Computed values

As measured, ZnSe (F-43m) has a band gap of 2.58 eV (298 K, direct). According to B3LYP, zinc-blende ZnSe [F-43m] has a computed band gap of 2.63 eV.
According to r2SCAN, Li$_2$MgO$_4$Ti [I$\bar{4}$m2] has a net moment of 0.00 μB per atom.
According to HSE06, AuCs$_2$KO [Cmcm] has a computed band gap of 2.31 eV.
According to LDA, Na$_3$TaTe$_4$ [I$\bar{4}$3m] (compare: mixture) has a volume in LDA of 29.27 Å³ per atom and a formation energy in LDA of -0.555 eV per atom.
According to r2SCAN, AgF$_6$N$_2$Sb [P$\bar{1}$] has an energy of formation of -1.77 eV per atom.
When TeZn (P63mc) is measured, the band gap is 2.3 eV (nanostructure, micro-photoluminescence of single nanowires at room temperature). According to HSE06, hexagonal TeZn [P6$_3$mc] has a computed least direct gap of 2.35 eV.
According to HSE06, CN$_6$O$_{20}$Pr$_{10}$Si$_6$ [P1] (remark: 4f levels left out) has a computed least direct gap of 4.85 eV.
At the r2SCAN level, BaPo$_2$ [P4$_2$/mnm] shows a volume of 52.0 Å³ per atom.
At the PBEsol level, HfNbN2 [P-6m2] shows an elastic Debye temperature of 585.8 K.
At the RPBE level, Cu$_2$Mg$_3$Sn$_3$ [Imm2] (compare: mixture) shows a volume in RPBE of 22.92 Å³ per atom and a formation energy in RPBE of -0.090 eV per atom.
At the r2SCAN+rVV10 level, MgZnTe2 [Pna21] shows a density of 4.66 g/cm³, an energy above competing phases of 17 meV/atom and a cohesive energy of 2.89 eV/atom.
According to GLLB-SC, Mg$_3$STe$_2$ [I$\bar{4}$m2] has a mean electron mass of 0.29 electron masses.